DFT (PBEsol) predicts that RhPdCuAl in F-43m (+3% biaxial strain in the (111) plane) (remark: without LO-TO splitting) has a maximum zone-center phonon frequency (no LO-TO splitting) of 314 cm-1. hybrid DFT (HSE06) gives Ca3Sc4O9 in R-3 (remark: without LO-TO splitting) a maximum zone-center phonon frequency (no LO-TO splitting) of 786 cm-1. DFT (r2SCAN) gives Hf3As4 in I-43d (remark: without LO-TO splitting) a maximum zone-center phonon frequency (no LO-TO splitting) of 211 cm-1. MACE-MPA-0 (machine-learned potential) predicts that Ca2PtGaO6 in R-3 (at 16 GPa) (remark: without LO-TO splitting) has a maximum zone-center phonon frequency (no LO-TO splitting) of 757 cm-1. SevenNet-l3i5 (machine-learned potential) predicts that tetragonal LaAuAs in I4₁md, tetragonal (remark: without LO-TO splitting) has a maximum zone-center phonon frequency (no LO-TO splitting) of 162 cm-1. DFT (PBEsol) gives orthorhombic Re₅Si in Cmmm, orthorhombic (remark: without LO-TO splitting) a maximum zone-center phonon frequency (no LO-TO splitting) of 285 cm-1. DFT (LDA) gives monoclinic Ga₂SeSTe in Cc, monoclinic (remark: without LO-TO splitting) a maximum zone-center phonon frequency (no LO-TO splitting) of 366 cm-1. DFT (r2SCAN) predicts that rhombohedral In₇AsSb₆ in R3m, rhombohedral (remark: without LO-TO splitting) has a maximum zone-center phonon frequency (no LO-TO splitting) of 207 cm-1. SevenNet-0+D3(BJ) (machine-learned potential) gives hexagonal LaLuO₃ (lanthanum lutetium oxide) in P6₃/mmc, hexagonal (remark: without LO-TO splitting) a maximum zone-center phonon frequency (no LO-TO splitting) of 578 cm-1. DFT (PBEsol) predicts that tetragonal V₇Sn in I4/mmm, tetragonal (remark: without LO-TO splitting) has a maximum zone-center phonon frequency (no LO-TO splitting) of 297 cm-1. DFT (PBEsol) predicts that hexagonal Ta₄Cu₃ in P6/mmm, hexagonal (remark: without LO-TO splitting) has a maximum zone-center phonon frequency (no LO-TO splitting) of 300 cm-1. PBE0+SOC predicts that tetragonal Al₂GeS in I4̄2d, tetragonal (-1.5% (110) biaxial strain) (remark: without LO-TO splitting) has a maximum zone-center phonon frequency (no LO-TO splitting) of 410 cm-1. DFT (LDA) gives rhombohedral CdGa₂Te₄ (cadmium gallium telluride) in R3̄m, rhombohedral (remark: without LO-TO splitting) a maximum zone-center phonon frequency (no LO-TO splitting) of 240 cm-1. Experimentally, CdGa2Te4 (I-4) has a highest zone-centre phonon of 234 cm⁻¹ (Raman scattering). DFT (r2SCAN) predicts that rhombohedral NaLaIn₂I₆ in R3, rhombohedral (remark: without LO-TO splitting) has a maximum zone-center phonon frequency (no LO-TO splitting) of 131 cm-1. DFT (r2SCAN) gives hexagonal BaHOBr in P6₃mc, hexagonal (remark: without LO-TO splitting) a maximum zone-center phonon frequency (no LO-TO splitting) of 3750 cm-1. r2SCAN+U predicts that rhombohedral K₆Na₂MnW₆O₂₄·12H₂O in R3̄m, rhombohedral (remark: without LO-TO splitting) has a maximum zone-center phonon frequency (no LO-TO splitting) of 3646 cm-1. DFT (PBEsol) predicts that tetragonal ordered RbNa₀.₅Li₀.₅S in P4̄m2, tetragonal (lattice parameters set to K₂NaLiS₂ values) (remark: without LO-TO splitting) has a maximum zone-center phonon frequency (no LO-TO splitting) of 329 cm-1. PET-OMat-S (machine-learned potential) predicts that tetragonal Sc₂FeIn in P4/mmm, tetragonal (remark: without LO-TO splitting) has a maximum zone-center phonon frequency (no LO-TO splitting) of 301 cm-1. r2SCAN+U predicts that rhombohedral Bi₂ZnMnO₆ in R3, rhombohedral (remark: without LO-TO splitting) has a maximum zone-center phonon frequency (no LO-TO splitting) of 659 cm-1. MACE-MPA-0 (machine-learned potential) predicts that tetragonal YPd₆Sb in P4/mmm, tetragonal (remark: without LO-TO splitting) has a maximum zone-center phonon frequency (no LO-TO splitting) of 178 cm-1. DFT (PBEsol) predicts that trigonal GaAlBP₃ in P3m1, trigonal (at a pressure of 4 GPa) (remark: without LO-TO splitting) has a maximum zone-center phonon frequency (no LO-TO splitting) of 724 cm-1. DFT (r2SCAN) gives monoclinic Sr₄PtPd in C2/m, monoclinic (remark: without LO-TO splitting) a maximum zone-center phonon frequency (no LO-TO splitting) of 130 cm-1. DFT (r2SCAN) gives fluorite-type CoSi2 in Fm-3m (remark: without LO-TO splitting) a maximum zone-center phonon frequency (no LO-TO splitting) of 348 cm-1. DFT (r2SCAN) gives TiV2CN2 in P3m1 (on the lattice of TiW2CN2) (remark: without LO-TO splitting) a maximum zone-center phonon frequency (no LO-TO splitting) of 596 cm-1. HISS gives orthorhombic Fr₃CsPt₂H₄ in Amm2, orthorhombic (remark: without LO-TO splitting) a maximum zone-center phonon frequency (no LO-TO splitting) of 1985 cm-1. hybrid DFT (HSE06) predicts that tetragonal CaCo₂SiGe in I4mm, tetragonal (remark: without LO-TO splitting) has a maximum zone-center phonon frequency (no LO-TO splitting) of 406 cm-1. SevenNet-0 (machine-learned potential) predicts that trigonal Pb₃Zn₃Se₅Te in P3m1, trigonal (remark: without LO-TO splitting) has a maximum zone-center phonon frequency (no LO-TO splitting) of 174 cm-1. DFT (r2SCAN) gives orthorhombic barium silicide (remark: without LO-TO splitting) a maximum zone-center phonon frequency (no LO-TO splitting) of 507 cm-1. As measured, BaSi2 (orthorhombic, Pnma) has a highest zone-centre phonon of 486 cm⁻¹ (film, Raman microscopy). HSE06+D3(BJ) predicts that W2CSe2 in R-3m (remark: without LO-TO splitting) has a maximum zone-center phonon frequency (no LO-TO splitting) of 701 cm-1. DFT (r2SCAN) predicts that rhombohedral Ga₂Al₅As₂Sb₅ in R3m, rhombohedral (under uniaxial strain of -1.2% in the [0001] direction) (remark: without LO-TO splitting) has a maximum zone-center phonon frequency (no LO-TO splitting) of 366 cm-1. DFT (PBEsol) predicts that monoclinic ordered Ba₂PI₀.₅Br₀.₅ in P2/m, monoclinic (remark: without LO-TO splitting) has a maximum zone-center phonon frequency (no LO-TO splitting) of 224 cm-1. DFT (r2SCAN) predicts that pyrochlore thulium dititanate (remark: without LO-TO splitting) has a maximum zone-center phonon frequency (no LO-TO splitting) of 802 cm-1.